Calculated properties

compound	space group	system	theory	remark	result	expt.
Mg6NbGa12	R-3, rhombohedral	-	r2SCAN	-	heat of formation -0.06 eV/atom	-
Sc2MgPd4Zn	R-3m	-	r2SCAN	-	g(E_F) 0.57 per eV per atom	-
cubic ceria	-	(111) slab, O termination above Ce, from the bulk band edges	r2SCAN	-	surface ionization energy 6.64 eV	CeO2 (Fm-3m): surface ionisation energy 7.55 eV (film, (111) face, photoelectron spectroscopy)
VRu3P2	Pmc21, orthorhombic	-	r2SCAN	-	principal component of the electric field gradient at the vanadium site 4.15 ×10²¹ V/m²; electric field gradient asymmetry η at the vanadium nucleus 0.98; unsigned quadrupole coupling constant (QCC) of V 5.21 MHz; V NQR frequency ν_NQR (highest line) 1.00 MHz	-
Ca4ScZn5	P4/mmm, tetragonal	-	r2SCAN	-	unscreened plasma frequency 4.96 eV; RMS Fermi velocity 5.80 ×10⁵ m/s; ρ_0 × λ 12.2 ×10⁻¹⁶ Ω m²; lowest plasma frequency ω_p 4.28 eV; ħω_p (max) 5.27 eV; resistivity scaling figure of merit ρλ for the best axis 11.1 ×10⁻¹⁶ Ω m²	-
CeNiBr6	P-31m, trigonal	-	HSE06	-	calculated electronic band gap 2.27 eV	-
LaScAl2	P4/mmm, tetragonal	-	r2SCAN	-	Fermi-level DOS projected onto La 5d orbitals (per eV per La atom) 0.61; Fermi-level DOS projected onto La 4f orbitals (per eV per La atom) 0.12; Fermi-level DOS projected onto Sc 3d orbitals (per eV per Sc atom) 0.49; Fermi-level DOS projected onto Al 3p orbitals (per eV per Al atom) 0.24	-
Lu2TeSIBr	P21/m, monoclinic	(102) slab	r2SCAN	-	surface formation energy 0.11 J m⁻²	-
NbVPd2	P4/mmm, tetragonal	-	MACE-MPA-0 (machine-learned potential)	without LO-TO splitting	highest optical phonon frequency at Γ 206 cm^-1	-
YPd2P2	P4/nmm, tetragonal	-	r2SCAN	-	Pd–P nearest-neighbor distance 2.34 Å; Y–P nearest-neighbor distance 3.12 Å	-
TiVCSi	Pmm2, orthorhombic	-	PBEsol	-	atomic volume 12.4 Å^3/atom	-
Na6Li5Cu3SnTe9	C2221, orthorhombic	-	HSEsol	-	mass per unit volume 4.55 g cm⁻³; energy above the convex hull of competing phases 39 meV/atom	-